formula & space group & method & K$_{0}$ [GPa] & measured \\
\hline
PbPd$_{9}$ & Cmmm & r²SCAN & 167 & - \\
AuRh$_{2}$Y$_{5}$ & I4/mcm & r²SCAN & 74 & - \\
La$_{3}$N$_{2}$ & P-3m1 & r²SCAN+rVV10 & 62 & - \\
guanidinium tribromocadmate (CdCN$_{3}$H$_{6}$Br$_{3}$) & C2/c & r²SCAN+rVV10 & 16 & - \\
cesium tetrachlorocobaltate (Cs$_{2}$CoCl$_{4}$) & Pnma & r²SCAN+U+rVV10 & 16 & bulk modulus = 17 GPa \\
Ta$_{4}$Ba$_{5}$O$_{15}$ & P-3m1 & r²SCAN & 127 & - \\
WCrMg$_{2}$O$_{6}$ & P2$_{1}$/c & r²SCAN+U & 197 & - \\
Ga$_{2}$Ta$_{3}$N & P4$_{1}$32 & GGA-PBEsol & 229 & - \\
In$_{3}$AuPt$_{2}$Sc$_{3}$ & P-62m & r²SCAN & 116 & - \\
CuPt$_{2}$Co$_{3}$ & C2/m & EAM (force field) & 193 & - \\
AlAg$_{4}$Mg$_{2}$Ca & R-3m & r²SCAN & 51 & - \\
CuPt-ordered InGaP2 & R3m & r²SCAN & 75 & - \\
Co5Ni & P-3m1 & r²SCAN & 210 & - \\
PtPdZr & Cmcm & r²SCAN & 184 & - \\
NaCsSe & P-6m2 & PET-OMAD-S (machine-learned potential) & 18 & - \\
CdPd & P4/mmm & r²SCAN & 129 & - \\
MnRhP & P-62m & r²SCAN & 170 & bulk modulus = 213.5 GPa (high-pressure X-ray diffraction) \\
SnAg$_{2}$Mg & P4/mmm & r²SCAN & 75 & - \\
Cu$_{4}$La$_{3}$P$_{4}$F$_{2}$ & I4/mmm & r²SCAN & 108 & - \\
AuPdYb$_{2}$Sb$_{2}$ & P-4m2 & GGA-PBEsol & 80 & - \\
TaP$_{2}$O$_{7}$ & P2$_{1}$ & r²SCAN & 66 & - \\
In$_{2}$Pd$_{3}$W & P4/mmm & HSE & 168 & - \\
PtRu$_{2}$Hf$_{3}$ & P4/mmm & HSE & 200 & - \\
PdY$_{2}$N$_{2}$ & I4/mmm & r²SCAN & 152 & - \\
TiSi$_{5}$O$_{12}$ & C2 & r²SCAN & 31 & - \\
Cu3AlS4 & I-42m & r²SCAN & 89 & - \\
Al$_{2}$Pd$_{8}$Ge & C2/m & r²SCAN & 122 & - \\
Cs$_{2}$SbCl$_{6}$ & I4$_{1}$/amd & r²SCAN+rVV10 & 14 & - \\
CaPt3Al2 & P6/mmm & GGA-PBEsol & 149 & - \\
EuCrO4(OH) & P21/c & r²SCAN & 53 & - \\
Ta2NbSiC4 & P3m1 & MACE-MPA-0 (machine-learned potential) & 163 & - \\
TaAg$_{3}$Te$_{4}$ & P-43m & r²SCAN+rVV10 & 22 & - \\